fluorite-type Ga2Au; PBEsol + SOC; ρ(300 K) 11 micro-ohm cm [experiment: resistivity = 12.9 μΩ cm (293 K, quoted from Jan and Pearson)]
Ir2P (Fm-3m); PBEsol + SOC; ρ(300 K) 6 micro-ohm cm
ordered W0.5Mo1.5Nb (Amm2); r2SCAN meta-GGA; ρ(300 K) 5 micro-ohm cm
C15 Pt2La; PBEsol + SOC; ρ(300 K) 38 micro-ohm cm
Ga2Zr4S (C2/m); r2SCAN meta-GGA; ρ(300 K) 46 micro-ohm cm
Sc3GeSe2 (Immm); r2SCAN meta-GGA; ρ(300 K) 20 micro-ohm cm
SmZn5 (P6/mmm); r2SCAN meta-GGA; ρ(300 K) 23 micro-ohm cm
Ti3Sc2Si4 (P2_1/c); r2SCAN meta-GGA; ρ(300 K) 65 micro-ohm cm
ordered Hf0.5Zr0.5As0.5P0.5 (P-6m2); r2SCAN meta-GGA; ρ(300 K) 26 micro-ohm cm
L10 PtCo; DFT (PBEsol); ρ(300 K) 4 micro-ohm cm [experiment: PtCo (ordered face-centred tetragonal, P4/mmm): resistivity = 27 μΩ cm (slowly cooled, 23 wt% Co, approximate value)]
Pd3Ge (I4/mcm); DFT (PBEsol) (remark: doubtful); ρ(300 K) 27 micro-ohm cm
Co3Mn2Ge (P-3m1); DFT (PBEsol); ρ(300 K) 31 micro-ohm cm